Simulation summary

C2H2BClF3N in P-1, at 1 GPa by M06-SX → theoretical lowest direct band-gap energy E_dir 6.791 eV
K2Sb2SSe3 in P1 by DFT-r2SCAN → theoretical lowest direct band-gap energy E_dir 1.621 eV
beta-MnO2, -0.75% isotropic strain within the (001) plane by TASK → theoretical lowest direct band-gap energy E_dir 0.350 eV; vs lab value: unstrained MnO2 (pyrolusite, P42/mnm): band gap 0.25 eV
chalcopyrite MgGeAs2 by MS-PBEl → theoretical lowest direct band-gap energy E_dir 1.009 eV
TeSe3O in P1, at 2 GPa by DFT-HSE06 → theoretical lowest direct band-gap energy E_dir 1.911 eV
SrH2GeO2BrCl in Cm by evGW0@r2SCAN → theoretical lowest direct band-gap energy E_dir 4.966 eV
LiAlSiGeO6 in P2, (010) in-plane biaxial strain of +1%, no out-of-plane cell relaxation by PBEsol+D3 → theoretical lowest direct band-gap energy E_dir 4.449 eV
SrTiN2 in P4/nmm by GW (G0W0 from PBE) → theoretical lowest direct band-gap energy E_dir 1.961 eV; vs lab value: band gap 1.63 eV (polycrystal, optical absorption edge)
Sc5Al2N7 in R-3m by DFT-HSE06 → theoretical lowest direct band-gap energy E_dir 2.445 eV
SrPtTeO6 in P312, -3% isotropic strain within the (0001) plane by r2SCANh+SOC → theoretical lowest direct band-gap energy E_dir 3.925 eV
ferroelectric LiTaO3 in R3c, +1.5% isotropic strain within the (0001) plane by mBJ → theoretical lowest direct band-gap energy E_dir 5.059 eV; vs lab value: unstrained LiTaO3 (R3c): smallest direct gap 4.9 eV (298 K)
MgTa2O6 in P4_2/mnm, uniaxial strain ∥ [110]: -0.8% by DD-RSH-CAM → theoretical lowest direct band-gap energy E_dir 5.577 eV; vs lab value: unstrained MgTa2O6 (P42/mnm): band gap 4.28 eV (absorption edge in optical transmission)
ordered Sc0.25Al0.75N in P3m1 by WC → theoretical lowest direct band-gap energy E_dir 2.929 eV
beta-Si3N4, uniaxial strain ∥ [0001]: -0.8% by HSE06@PBE → theoretical lowest direct band-gap energy E_dir 6.152 eV; vs lab value: unstrained Si3N4 (Fd-3m): band gap 5.05 eV
Li2CdSiTe4 in I-42m by DFT-PBEsol → theoretical lowest direct band-gap energy E_dir 1.281 eV
Mg4TaNbN6 in Cm by r2SCANh → theoretical lowest direct band-gap energy E_dir 4.045 eV
zinc-blende BeS in F-43m, +1% isotropic strain within the (110) plane by GLLB-SC → theoretical lowest direct band-gap energy E_dir 7.370 eV
NiO2, nanosheet, 180°-twisted bilayer, O-on-O stacking by HISS → theoretical lowest direct band-gap energy E_dir 3.675 eV
In3GaAlN5 in Cm, at 4 GPa by DFT-HSE06 → theoretical lowest direct band-gap energy E_dir 1.633 eV
Ag2ZnF4 in I4/mmm by DFT-HSE06 → theoretical lowest direct band-gap energy E_dir 3.451 eV, orientationally averaged effective hole mass (harmonic average) 2.265 m_e
LaSb2O4I in P4/mmm by DFT-PBEsol → theoretical lowest direct band-gap energy E_dir 1.323 eV
AgAuCl4 in C2/m by MS1 → theoretical lowest direct band-gap energy E_dir 1.262 eV
C14H8S2 in P2_1/c by r2SCAN+D3(BJ) (remark: doubtful: the cell isn't fully relaxed) → theoretical lowest direct band-gap energy E_dir 2.750 eV
CaBiSe3 in C2/m, in the unit cell of BaBiSe3 by DFT-r2SCAN → theoretical lowest direct band-gap energy E_dir 1.421 eV